| Formula | Space group | Case | Theory | Cell volume per atom [A^3/atom] | measured |
|---|---|---|---|---|---|
| CsRb2MoF6 | P2_1/c | - | r²SCAN+U | 20.8 | - |
| Lu2C3N6 | R32 | under biaxial strain of +1.5% in the (10-10) plane | AM05 | 15.3 | unstrained Lu2C3N6 (R32): volume = 15.16 Å³/atom (293 K, diffraction) |
| aluminium cyclohexaphosphate (AlP3O9) | - | - | r²SCAN | 14.1 | volume = 13.98 Å³/atom (296 K, diffraction) |
| Ti3Fe2 | P4/mmm | - | r²SCAN | 13.5 | - |
| Ni5PtSe8 | F-43m | - | r²SCAN | 18.1 | - |
| NiPdPtSn | P4/nmm | - | r²SCAN | 15.1 | - |
| YPdGe2 | Immm | - | r²SCAN | 19.3 | - |
| CV2 | P-3m1 | - | OFR2 | 10.7 | CV2 (Pbcn): volume = 10.99 Å³/atom (diffraction) |
| Mg5ZnSe5Te | P3 | - | PBEsol | 26.5 | - |
| Pb2FeTaO6 (lead ferrotantalate) | R3 | - | r²SCAN+U | 13.0 | - |
| Ca3O2 | Pmmn | - | r²SCAN | 18.8 | - |
| CaPd2P4 | I4/mmm | - | r²SCAN | 18.9 | - |
| MoNi5 | Cmmm | at 8 GPa | HSE06 | 10.8 | - |
| IrGaAl4 | I4_1/amd | - | r²SCAN | 17.5 | - |
| Mg3WIr4 | P4/mmm | - | r²SCAN | 14.8 | - |
| Hf8Ag2CuNi | I4/mmm | - | MS-B86bl | 19.1 | - |
| LiScHfCoCu2Al3 | Pm | - | BEEF-vdW | 15.5 | - |
| KSrIrO3 | C2/m | - | r²SCAN | 16.3 | - |
| NbBeH | Cmcm | no spin | r²SCAN | 9.3 | - |
| MgBe3Ge4P8 | C2 | under biaxial strain of -0.75% in the (001) plane | PET-OMat-S (machine-learned potential) | 18.7 | - |
| Ba3LaZn4 | P4/mmm | - | PBEsol | 29.9 | - |
| CuBeGaTe3 | Cm | - | r²SCAN | 25.7 | - |
| MgScGa | P-62m | - | MACE-MPA-0 (machine-learned potential) | 20.2 | - |
| Sc2PdGe | P21/m | - | r²SCAN | 19.1 | - |